First-principles data

| compound | space group | system | measured | method | remark | result |
|---|---|---|---|---|---|---|
| NaLa4Se5 | I4/m, tetragonal | - | - | r2SCAN+rVV10 | - | λ_dip (reflectance) 660 nm; reflectance at the dip 10 % |
| ZrPo | P63/mmc | +1% uniaxial strain along [1-100] | unstrained ZrPo (P63/mmc): volume 24.30 Å³/atom (diffraction) | DFT-HSE06 | - | V/N 25.7 A^3/atom |
| Ba2Ru7O18 | P-1, triclinic | - | - | DFT-r2SCAN | - | single-axis rms displacement u_rms (Ba, 298 K) 0.090 angstrom; single-axis rms displacement u_rms (Ru, 298 K) 0.056 angstrom; single-axis rms displacement u_rms (O, 298 K) 0.076 angstrom |
| orthorhombic FeAl3Si2 (001) deposited on B1 MgO (100) | - | - | - | r2SCAN+rVV10 with HSE06 band edges | this method failed a lab check: a barrier's change between two metals on one substrate | ΦBn 2.55 eV; ΦBp 4.14 eV |
| Zr4GaGe3 | Pm, monoclinic | - | - | DFT-r2SCAN | - | E_f -0.86 eV atom⁻¹ |
| Na5CuO2(CO3) | Pmm2, orthorhombic | - | - | r2SCAN+SOC | - | Eg (r2SCAN+SOC) 1.86 eV |
| CrRh3 | Pm-3m | - | - | PBEsol+DMFT | - | largest paramagnetic-state d-shell local moment at long times 1.967 μB; largest instantaneous d-shell magnetic moment 2.819 μB |
| Y6WO12 | R-3 | - | - | DFT-HSE06 | - | net magnetic moment μ 0.00 Bohr magnetons per atom |
| Rh4AgP12 | Im-3, cubic | - | - | r2SCAN+rVV10, with independent particles | - | optical constant k of the film at 365 nm 2.61; refractive index n of the film at 365 nm 4.40 |
| Hf5ZrZn2O2 | Amm2, orthorhombic | - | - | DFT-PBEsol | - | speed of sound (longitudinal, polycrystalline) 4.751 km/s; polycrystalline shear wave velocity 2.653 km/s; Debye temperature from elastic wave velocities 349.2 K |
| CaLa2Co2 | Cmmm, orthorhombic | - | - | DFT-r2SCAN | - | bulk elastic modulus 25 GPa |
| Dy3NiAlS7 | P63, hexagonal | - | - | DFT-r2SCAN | - | single-crystal elastic constant C11 119 GPa; single-crystal elastic constant C12 37.2 GPa; single-crystal elastic constant C13 49.5 GPa; single-crystal elastic constant C33 118 GPa; single-crystal elastic constant C44 41.2 GPa |
| Cs4Na2La2H3F9 | Pm-3m, cubic | - | - | r2SCAN+U, at the ground state's structure | - | estimated energy of the trivalent cerium 5d state below the bottom of the conduction band 1.00 eV |
| CsTlVCl6 | C2, monoclinic | - | - | r2SCAN+U+rVV10 | - | average spin moment ms per V site including the moments it induces 1 μB |
| amorphous Ga2O3 | - | Ag in an interstitial position | - | DFT-HSE06 | this method failed its lab check; a learned potential made the glass; only 3 of 6 sites gave a value | standard deviation of the (+1/-1) charge transition level above the VBM across sites 0.35 eV |
| Cs2AgPdF6 | Fm-3m, cubic | - | - | DFT-r2SCAN | - | λ_dip (reflectance) 660 nm; reflectance at the dip 5 % |
| Zn5STe4 | Cm, monoclinic | substitutional Ga on the Zn site (next to 4 Te), sublattice concentration 1/25 | - | DFT-r2SCAN | - | unit-cell parameter a 7.302 angstrom; unit-cell edge length b 21.24 angstrom; lattice parameter c 4.237 angstrom; average distance from the dopant site to its 4 nearest neighbors 2.711 angstrom; per-atom volume change ΔV/V0 0.810 % |
| h-BN | P63/mmc | interstitial Zn | - | DD-RSH-CAM | - | trap level Et − Ev (2+/1+) 3.14 eV; trap depth Ec − Et (2+/1+) 3.60 eV; trap level Et − Ev (1+/0) 3.78 eV; trap depth Ec − Et (1+/0) 2.96 eV; trap level Et − Ev (0/1−) 6.20 eV; trap depth Ec − Et (0/1−) 0.54 eV |
| C32H36N2 | P-1, triclinic | - | - | r2SCAN+rVV10 | - | hole effective mass at 4° from the a axis 2.2 m0; hole effective mass mh* at 15° from the b* axis 28 m0; mh at 11° to the (001) plane normal 37 m0 |
| SnGeTe2 | P63mc, hexagonal | - | - | Boltzmann equation in r2SCAN+rVV10 | - | ratio of coherence conductivity κc to total lattice thermal conductivity κL at 300 K (BTE with the r2SCAN functional) 1.82 %; κL,max/κL,min at 300 K (r2SCAN, BTE) 6.62; smallest eigenvalue of the κL tensor at 300 K (r2SCAN-BTE) 0.67 W/(m·K); average relative linewidth ⟨Γ/ω⟩ at 300 K from the r2SCAN phonon Boltzmann equation 1.57 %; average lattice thermal conductivity at 300 K from the Boltzmann transport equation with r2SCAN 3.16 W/(m·K) |
| SmN | Fm-3m, cubic | - | - | r2SCAN+SOC | The undoped crystal's own electrons and holes change the coefficient by 10 μV/K or more up to 10¹⁹ per cm³ at 300 K, up to 10²⁰ at 600 K and up to 10²⁰ at 900 K, and the second set's often at heavier doping and lower temperature too. Those values, of which some even have their sign reversed, hang on the gap, and on giving electrons and holes the same relaxation time. r2SCAN usually makes a gap too narrow. In the DFT code and without spin-orbit coupling, HSE06 gives these bands a gap of 0.65 eV | number density of carriers of each sign without doping at 300 K 5.9e+17 cm⁻³; number density of carriers of each sign without doping at 600 K 9e+18 cm⁻³; number density of carriers of each sign without doping at 900 K 3.2e+19 cm⁻³ |
| Ca3PF3 | P21/m, monoclinic | - | - | DFT-HSE06 | - | frequency of the lowest Γ-point optical mode (negative values denote imaginary frequencies) -110.2 1/cm |
| TaNi | R-3m | - | - | PBEsol+DMFT at 600 K with a fixed double counting | - | magnetic-ion share of the DMFT DOS at the gap edge where that share is smaller (0 if gapless or if a wide band sets the gap) 0.00 % |
| Ba(BF4)2 (0 0 1) | C2/m, monoclinic | 2 F termination above B, from the bulk band edges | - | DFT-HSE06 | - | E_vac − E_CBM 0.89 eV |